Crystal  Symmetry  Theory  Remark  Result  experiment
AgKSe  No. 129  r2SCAN+SOC  The undoped crystal's own electrons and holes change the coefficient by 10 μV/K or more up to 10¹⁸ per cm³ at 900 K, and the second set's often at heavier doping and lower temperature too. Those values hang on the gap, and on giving electrons and holes the same relaxation time. r2SCAN usually makes a gap too narrow. HSE06 gives these bands a gap of 1.34 eV  thermopower S (undoped, a direction, 600 K) -391 μV/K; thermopower S (undoped, a direction, 900 K) -252 μV/K; thermoelectric power of the undoped crystal parallel to the c axis at 600 K -824 μV/K; thermoelectric power of the undoped crystal parallel to the c axis at 900 K -576 μV/K  -
C₆FLi₃N₆O₆Sr₂  No. 176  r2SCAN  -  V/N 10.3 Å^3/atom  volume = 10.32 Å³/atom (293 K, diffraction)
CrF₄Li  No. 109  r2SCAN+U  -  formation energy relative to the convex hull 0.0 meV per atom; mass per unit volume 3.58 g cm⁻³  -
Fe₃LaTa₂  No. 123  r2SCAN  -  V/N 16.6 Å^3/atom  -